Simulation summary

DFT (r2SCAN) run on La2N2Te (C2/c) (remark: without LO-TO splitting) finished: highest zone-center phonon frequency = 1018 cm-1
DFT (r2SCAN) run on scheelite ScVO4 (remark: without LO-TO splitting) finished: highest zone-center phonon frequency = 839 cm-1; vs experimental value: highest zone-centre phonon 826.1 cm⁻¹ (powder, Raman)
DFT (r2SCAN) run on MnCrNbTe4 (Cm) (remark: has imaginary modes; without LO-TO splitting) finished: highest zone-center phonon frequency = 229 cm-1
SevenNet-l3i5 (machine-learned potential) run on Ge6Se2Te3S (C2), on the lattice of Sn6Se2Te3S (remark: without LO-TO splitting) finished: highest zone-center phonon frequency = 278 cm-1
DFT (r2SCAN) run on AlNbO4 (P2/c), -2% biaxial strain in the (100) plane (remark: without LO-TO splitting) finished: highest zone-center phonon frequency = 851 cm-1
DFT (r2SCAN) run on Mo3Ir (Pm-3n), +1% uniaxial strain along [111] (remark: without LO-TO splitting) finished: highest zone-center phonon frequency = 267 cm-1
SevenNet-l3i5 (machine-learned potential) run on CaRhAs (P42/mmc) (remark: without LO-TO splitting) finished: highest zone-center phonon frequency = 376 cm-1
r²SCAN+rVV10 run on AgGaTe2 (R3m) (remark: without LO-TO splitting) finished: highest zone-center phonon frequency = 225 cm-1